Computed values

orthorhombic Bi2MoO6 (space group Cmce, orthorhombic) by DFT-r2SCAN → average volume per atom 13.4 Å³/atom [measured: Bi2MoO6 (Pca21): volume 13.64 Å³/atom (diffraction)]
Si2CGe (space group Pmc21), -0.5% biaxial strain in the (100) plane by AM05 → average volume per atom 15.0 Å³/atom
orthorhombic Y2Ge3 (space group Immm, orthorhombic) by DFT-r2SCAN → average volume per atom 21.8 Å³/atom
Cd2Pb3S2Te3 (space group R3m) by DFT-PBEsol → average volume per atom 35.4 Å³/atom
orthorhombic Ti5Si (space group Cmmm, orthorhombic) by DFT-r2SCAN → average volume per atom 16.2 Å³/atom
tetragonal LaFeBN (space group P4/nmm, tetragonal) by DFT-r2SCAN → average volume per atom 13.4 Å³/atom
tetragonal Mg4PtCu (space group I422, tetragonal) by PET-MAD-S 1.6 (machine-learned potential) → average volume per atom 18.2 Å³/atom
tetragonal Na2MgIn7 (space group P-4m2, tetragonal) by DFT-r2SCAN → average volume per atom 27.7 Å³/atom
cubic MgZn3Te4 (space group P-43m, cubic) by HISS+SOC → average volume per atom 29.7 Å³/atom
rhombohedral B5P3AsSb (space group R3m, rhombohedral) by r2SCAN+rVV10 → average volume per atom 13.2 Å³/atom
tetragonal Pt4CoNi (space group P4/mmm, tetragonal), 1/1 SL by SevenNet-l3i5 (machine-learned potential) → average volume per atom 13.8 Å³/atom
stannite Cu2CdSnSe4, -3.6% (100) biaxial strain by SOGGA → average volume per atom 23.2 Å³/atom [measured: unstrained Cu2CdSnSe4 (I-42m): volume 24.26 Å³/atom (diffraction)]
SiGe (space group P63mc) by TM → average volume per atom 20.9 Å³/atom
rhombohedral Pb3Zn2Se2Te3 (space group R3m, rhombohedral) by PET-OMat-S (machine-learned potential) → average volume per atom 36.1 Å³/atom
scheelite-type BaMoO4 (space group I41/a, tetragonal), -1.5% (001) biaxial strain by vdW-DF → average volume per atom 17.7 Å³/atom [measured: unstrained BaMoO4 (I41/a): volume 16.67 Å³/atom (298 K, diffraction)]
wurtzite MgTe (space group P63mc) by PET-MAD-S 1.6 (machine-learned potential) → average volume per atom 33.8 Å³/atom [measured: volume 32.42 Å³/atom (diffraction)]
monoclinic C6H2F4 (space group P21/c, monoclinic) by r2SCAN+rVV10 → average volume per atom 10.6 Å³/atom [measured: volume 11.81 Å³/atom (173 K, diffraction)]
In3AlP4 (space group P-43m) by r2SCAN+rVV10 → average volume per atom 24.1 Å³/atom
monoclinic K4Ge(P2S6)2 (space group C2/c, monoclinic) by r2SCAN+D4 → average volume per atom 25.7 Å³/atom [measured: volume 25.91 Å³/atom (293 K, diffraction)]
tetragonal SrRu2GeAs (space group I4mm, tetragonal) by DFT-r2SCAN → average volume per atom 19.2 Å³/atom
Sc3Ni4Zn4 (space group Immm) by DFT-r2SCAN → average volume per atom 15.1 Å³/atom
trigonal LuAgTe2 (space group P-3m1, trigonal) by DFT-PBEsol → average volume per atom 26.6 Å³/atom
ZrSe2 (space group R3m) by rVV10 → average volume per atom 26.0 Å³/atom
trigonal LaPtSb (space group P3m1, trigonal) by DFT-r2SCAN → average volume per atom 25.6 Å³/atom
rhombohedral CaPdP2O6 (space group R3, rhombohedral) by DFT-r2SCAN → average volume per atom 15.0 Å³/atom
tetragonal Si3Ge2Sn (space group I-4m2, tetragonal) by DFT-r2SCAN → average volume per atom 23.1 Å³/atom
triclinic Cu2TlAlS3Se (space group P1, triclinic) by PBEsol0+SOC → average volume per atom 20.4 Å³/atom
tetragonal Bi15InV16O64 (space group I-4m2, tetragonal) by DFT-PBEsol → average volume per atom 14.1 Å³/atom
tetragonal Au4Ag5 (space group I4/mmm, tetragonal) by EAM (force field) → average volume per atom 16.9 Å³/atom
LaPdAl3 (space group I4mm) by DFT-r2SCAN → average volume per atom 20.4 Å³/atom
layered double perovskite BaLaCo2O6 by DFT-r2SCAN → average volume per atom 11.6 Å³/atom
tetragonal Sr2CoPd3Zn4 (space group P-4m2, tetragonal) by PET-OMat-S (machine-learned potential) → average volume per atom 19.8 Å³/atom